Simulation summary

| Crystal | Symmetry | Case | Theory | Volume [Å3/atom] | lab value |
|---|---|---|---|---|---|
| MnP-type tungsten phosphide | Pnma, orthorhombic | +1.5% uniaxial deformation along [010] | DFT-r2SCAN | 14.7 | unstrained WP (Pnma): volume 14.39 Å³/atom (diffraction) |
| TaAlCu4 | F-43m, cubic | - | DFT (LDA) | 12.5 | - |
| Pd2Au8In | C2/m, monoclinic | - | DFT-r2SCAN | 17.3 | - |
| NiPt4Ag3 | P3m1, trigonal | - | DFT-PBEsol | 15.1 | - |
| ZnHfMoO6 | Pbcn, orthorhombic | - | DFT-r2SCAN | 11.4 | - |
| TaV5W2 | I4/mmm, tetragonal | - | r2SCAN+SOC | 14.5 | - |
| NbTiGe | I4/mmm, tetragonal | - | MS-PBEl | 16.4 | - |
| MgZn7S5Se3 | P3m1 | - | DFT-PBEsol | 20.7 | - |